r2SCAN+rVV10 gives Mg6SnBi2 in #71 a hull distance of 123 meV atom⁻¹, a cohesive energy of 2.30 eV/atom, a DOS at the Fermi level of 0.44 per eV per atom, an unenhanced Sommerfeld coefficient γ of 9.36 mJ/(mol K²), a density of 4.55 g/cc and a formation energy with SOC of -0.116 eV/atom.
r2SCAN gives Sc6Pd7Al16 in #225 a hull distance of 6 meV atom⁻¹, a cohesive energy of 4.57 eV/atom, a DOS at the Fermi level of 0.49 per eV per atom, an unenhanced Sommerfeld coefficient γ of 33.3 mJ/(mol K²) and a density of 5.03 g/cc.
r2SCAN predicts that LaCuSn2 in Cmcm has a hull distance of 2 meV atom⁻¹, a cohesive energy of 4.19 eV/atom, a DOS at the Fermi level of 0.25 per eV per atom, an unenhanced Sommerfeld coefficient γ of 2.40 mJ/(mol K²), a density of 7.47 g/cc and a formation energy with SOC of -0.600 eV/atom.
r2SCAN gives VFe14Ir in Cmmm a hull distance of 0.0 meV atom⁻¹, a cohesive energy of 4.91 eV/atom, a DOS at the Fermi level of 0.52 per eV per atom, an unenhanced Sommerfeld coefficient γ of 19.7 mJ/(mol K²), a density of 8.83 g/cc and a formation energy with SOC of -0.089 eV/atom.
r2SCAN predicts that Mg3Pt12Sb in P4/mmm has a hull distance of 20 meV atom⁻¹, a cohesive energy of 5.27 eV/atom, a DOS at the Fermi level of 0.74 per eV per atom, an unenhanced Sommerfeld coefficient γ of 27.8 mJ/(mol K²), a density of 16.98 g/cc and a formation energy with SOC of -0.497 eV/atom.
r2SCAN predicts that ScIrBi in F-43m has a hull distance of 54 meV atom⁻¹, a cohesive energy of 5.17 eV/atom, a DOS at the Fermi level of 0.80 per eV per atom, an unenhanced Sommerfeld coefficient γ of 5.67 mJ/(mol K²), a density of 11.09 g/cc and a formation energy with SOC of -0.631 eV/atom.
r2SCAN predicts that TaW2 in #139 has a hull distance of 0.0 meV atom⁻¹, a cohesive energy of 8.08 eV/atom, a DOS at the Fermi level of 0.38 per eV per atom, an unenhanced Sommerfeld coefficient γ of 2.73 mJ/(mol K²), a density of 18.43 g/cc and a formation energy with SOC of -0.115 eV/atom.
r2SCAN predicts that YFe2Al in Pmma has a hull distance of 3 meV atom⁻¹, a cohesive energy of 4.50 eV/atom, a DOS at the Fermi level of 0.49 per eV per atom, an unenhanced Sommerfeld coefficient γ of 4.60 mJ/(mol K²) and a density of 5.45 g/cc.
r2SCAN predicts that LaMg2Cu2 in C2/m has a hull distance of 13 meV atom⁻¹, a cohesive energy of 3.18 eV/atom, a DOS at the Fermi level of 0.49 per eV per atom, an unenhanced Sommerfeld coefficient γ of 5.70 mJ/(mol K²) and a density of 4.80 g/cc.
r2SCAN gives Sr2Au6Zn3 in R-3c a hull distance of 0.0 meV atom⁻¹, a cohesive energy of 3.19 eV/atom, a DOS at the Fermi level of 0.33 per eV per atom, an unenhanced Sommerfeld coefficient γ of 8.6 mJ/(mol K²), a density of 11.45 g/cc and a formation energy with SOC of -0.596 eV/atom.
In the lab, PtGe (Pnma) shows a Sommerfeld coefficient of 1.39 mJ/(mol K²) (below 6 K, from the heat capacity, on a polycrystal) and a formation enthalpy of -0.47 eV per atom (by direct synthesis calorimetry). r2SCAN gives MnP-type PtGe in Pnma a hull distance of 0.0 meV atom⁻¹, a cohesive energy of 5.25 eV/atom, a DOS at the Fermi level of 0.24 per eV per atom, an unenhanced Sommerfeld coefficient γ of 1.12 mJ/(mol K²), a density of 13.54 g/cc and a formation energy with SOC of -0.438 eV/atom.
r2SCAN predicts that Ti3Rh2IrGa3 in #189 has a hull distance of 109 meV atom⁻¹, a cohesive energy of 5.24 eV/atom, a DOS at the Fermi level of 0.39 per eV per atom, an unenhanced Sommerfeld coefficient γ of 8.19 mJ/(mol K²), a density of 9.28 g/cc and a formation energy with SOC of -0.730 eV/atom.
r2SCAN gives Mg2CoGa3 in P63/mmc a hull distance of 40 meV atom⁻¹, a cohesive energy of 2.94 eV/atom, a DOS at the Fermi level of 0.42 per eV per atom, an unenhanced Sommerfeld coefficient γ of 5.94 mJ/(mol K²) and a density of 5.59 g/cc.
r2SCAN gives SrRu2SiP in #107 a hull distance of 5 meV atom⁻¹, a cohesive energy of 5.39 eV/atom, a DOS at the Fermi level of 0.41 per eV per atom, an unenhanced Sommerfeld coefficient γ of 4.80 mJ/(mol K²) and a density of 6.43 g/cc.
r2SCAN predicts that MgNi6P4 in #187 has a hull distance of 26 meV atom⁻¹, a cohesive energy of 4.47 eV/atom, a DOS at the Fermi level of 0.47 per eV per atom, an unenhanced Sommerfeld coefficient γ of 12.3 mJ/(mol K²) and a density of 6.41 g/cc.
r2SCAN predicts that Hf3PtCu2Zn3 in P-62m has a hull distance of 55 meV atom⁻¹, a cohesive energy of 4.53 eV/atom, a DOS at the Fermi level of 0.64 per eV per atom, an unenhanced Sommerfeld coefficient γ of 13.59 mJ/(mol K²), a density of 12.01 g/cc and a formation energy with SOC of -0.419 eV/atom.
r2SCAN+rVV10 predicts that La2Br2Cl3 in #12 has a hull distance of 20 meV atom⁻¹, a cohesive energy of 4.70 eV/atom, a DOS at the Fermi level of 0.18 per eV per atom, an unenhanced Sommerfeld coefficient γ of 2.94 mJ/(mol K²) and a density of 4.80 g/cc.
r2SCAN gives MnPd5P in #123 a hull distance of 0.0 meV atom⁻¹, a cohesive energy of 4.40 eV/atom, a DOS at the Fermi level of 0.25 per eV per atom, an unenhanced Sommerfeld coefficient γ of 4.06 mJ/(mol K²) and a density of 9.83 g/cc.
r2SCAN predicts that NbPt2 in #71 has a hull distance of 0.0 meV atom⁻¹, a cohesive energy of 6.70 eV/atom, a DOS at the Fermi level of 0.53 per eV per atom, an unenhanced Sommerfeld coefficient γ of 3.78 mJ/(mol K²), a density of 16.9 g/cc and a formation energy with SOC of -0.749 eV/atom.
r2SCAN predicts that SrHfAs2 in #166 has a hull distance of 0.0 meV atom⁻¹, a cohesive energy of 4.80 eV/atom, a DOS at the Fermi level of 0.10 per eV per atom, an unenhanced Sommerfeld coefficient γ of 0.92 mJ/(mol K²), a density of 7.01 g/cc and a formation energy with SOC of -1.328 eV/atom.
r2SCAN predicts that Sc3Ni4Al2 in #12 has a hull distance of 60 meV atom⁻¹, a cohesive energy of 4.76 eV/atom, a DOS at the Fermi level of 0.61 per eV per atom, an unenhanced Sommerfeld coefficient γ of 12.87 mJ/(mol K²) and a density of 5.04 g/cc.
r2SCAN+rVV10 predicts that CsLuAgSe3 in #63 has a hull distance of 73 meV atom⁻¹, a cohesive energy of 4.06 eV/atom, a DOS at the Fermi level of 0.71 per eV per atom, an unenhanced Sommerfeld coefficient γ of 10.02 mJ/(mol K²) and a density of 6.28 g/cc.
r2SCAN+rVV10 gives BiSn3Te6 in #11 a hull distance of 44 meV atom⁻¹, a cohesive energy of 3.00 eV/atom, a DOS at the Fermi level of 0.24 per eV per atom, an unenhanced Sommerfeld coefficient γ of 5.6 mJ/(mol K²), a density of 6.48 g/cc and a formation energy with SOC of -0.177 eV/atom.
r2SCAN gives HfAgB in P-3m1 a hull distance of 85 meV atom⁻¹, a cohesive energy of 5.63 eV/atom, a DOS at the Fermi level of 0.35 per eV per atom, an unenhanced Sommerfeld coefficient γ of 2.49 mJ/(mol K²), a density of 11.18 g/cc and a formation energy with SOC of -0.487 eV/atom.
r2SCAN predicts that Co4NiRh in #2 has a hull distance of 44 meV atom⁻¹, a cohesive energy of 4.81 eV/atom, a DOS at the Fermi level of 0.90 per eV per atom, an unenhanced Sommerfeld coefficient γ of 12.72 mJ/(mol K²) and a density of 9.66 g/cc.
r2SCAN predicts that YMgNi4 in #216 has a hull distance of 0.0 meV atom⁻¹, a cohesive energy of 4.41 eV/atom, a DOS at the Fermi level of 0.60 per eV per atom, an unenhanced Sommerfeld coefficient γ of 8.52 mJ/(mol K²) and a density of 6.90 g/cc.
r2SCAN gives LaY2Al in #123 a hull distance of 35 meV atom⁻¹, a cohesive energy of 4.16 eV/atom, a DOS at the Fermi level of 0.64 per eV per atom, an unenhanced Sommerfeld coefficient γ of 6.04 mJ/(mol K²) and a density of 4.85 g/cc.
r2SCAN+rVV10 gives Ba3Zn2Bi2Sb2 in #12 a hull distance of 29 meV atom⁻¹, a cohesive energy of 3.16 eV/atom, a DOS at the Fermi level of 0.16 per eV per atom, an unenhanced Sommerfeld coefficient γ of 3.51 mJ/(mol K²), a density of 6.54 g/cc and a formation energy with SOC of -0.849 eV/atom.
r2SCAN predicts that Rb2LaMg3F12 in #166 has a hull distance of 82 meV atom⁻¹, a cohesive energy of 4.70 eV/atom, a DOS at the Fermi level of 0.65 per eV per atom, an unenhanced Sommerfeld coefficient γ of 27.5 mJ/(mol K²) and a density of 3.83 g/cc.
r2SCAN predicts that Y2VRu3 in Cmmm has a hull distance of 103 meV atom⁻¹, a cohesive energy of 5.54 eV/atom, a DOS at the Fermi level of 0.32 per eV per atom, an unenhanced Sommerfeld coefficient γ of 4.56 mJ/(mol K²) and a density of 8.45 g/cc.
r2SCAN gives SrIr2Zn5 in #71 a hull distance of 76 meV atom⁻¹, a cohesive energy of 3.20 eV/atom, a DOS at the Fermi level of 0.35 per eV per atom, an unenhanced Sommerfeld coefficient γ of 6.64 mJ/(mol K²), a density of 8.67 g/cc and a formation energy with SOC of -0.264 eV/atom.
r2SCAN gives Zr2ZnIn in #123 a hull distance of 40 meV atom⁻¹, a cohesive energy of 4.16 eV/atom, a DOS at the Fermi level of 0.88 per eV per atom, an unenhanced Sommerfeld coefficient γ of 8.28 mJ/(mol K²) and a density of 7.49 g/cc.